CrV2O6 [P42/mnm] by r2SCAN+U → CIELAB lightness L* 54, a* (CIELAB colour) 5, b* value 2, C*ab 5
cassiterite (SnO2), Li_{i} center, optimal growth conditions for forming the defect by r2SCAN with HSE06 band edges → ΔHf (EF = E_VBM + Eg/2) -0.95 eV
Sc6Ag5Zn [Cmmm] by DFT (r2SCAN) → Im ε_inter at ħω = 3 eV 8.2, Im ε_inter at ħω = 5 eV 6.7
TaPt3Zn2 [P4/mmm] by DFT (r2SCAN) → CIELAB lightness L* 82, a* (CIELAB colour) 1, b* value 5, C*ab 5
CNH6F [R3m], biaxial ε∥ = +1%, (0001) plane by HSE06+D3 → lowest zone-center optical phonon frequency (negative if imaginary) 128.2 cm^-1
Sc2In3 [P4/m] by DFT (PBEsol) → ΔHf -0.45 eV/atom
TiPd3 [Pmmn] by DFT (PBEsol) → volume 14.6 Å³/atom; vs lab value: TiPd3 (Pm-3m): volume 13.94 Å³/atom (diffraction)
antiperovskite Ba3SnO [Pm-3m], at 2 GPa by r2SCAN+SOC → computed energy band gap 0.00 eV
SrNi4As3 [P4/mmm] by DFT (r2SCAN) → number of electrons in occupied 3d states per Ni atom 8.9, band center ε_3d − EF of occupied Ni states -2.15 eV, number of electrons in occupied 4s states per As atom 1.7, band center ε_4s − EF of occupied As states -11.94 eV, number of electrons in occupied 4p states per As atom 4.0, band center ε_4p − EF of occupied As states -4.19 eV
ordered Ga0.25Al0.75N [P3m1] by DFT (r2SCAN) → computed energy band gap 3.91 eV; vs lab value: Ga0.25Al0.75N (alloy, wurtzite, P63mc): band gap 5.25 eV (film, 300 K, deep-UV photoluminescence)
TbRuGe [Pnma] by DFT (r2SCAN) → ΔHf -0.78 eV/atom
KLiBaF4 [Cmcm] by hybrid DFT (HSE06) → computed lowest direct bandgap 8.87 eV, computed band gap with SOC 8.87 eV
Ba6Ge2ON [P21/c] by r2SCAN+rVV10 → net spin moment 0.00 Bohr magnetons per atom
hexagonal WO3 [P6/mmm] by DFT (r2SCAN) → ΔHf -2.27 eV/atom; vs lab value: WO3 (P21/c): formation enthalpy -842.9 kJ/mol, or -2.184 eV/atom
non-crystalline Si42.86N57.14 (at.%), Li_{i} center, site average, Fermi energy at the valence-band edge, relative to body-centred cubic lithium by DFT (r2SCAN) (remark: the same calculation in HSE06 failed its lab check in oxides; a learned potential made the glass) → ΔEf (charge state +1) -2.57 eV, ΔEf (charge state 0) -0.37 eV
Ca2ZnIn [Fm-3m] by DFT (r2SCAN) → CIELAB lightness L* 78, a* (CIELAB colour) 3, b* value -7, C*ab 8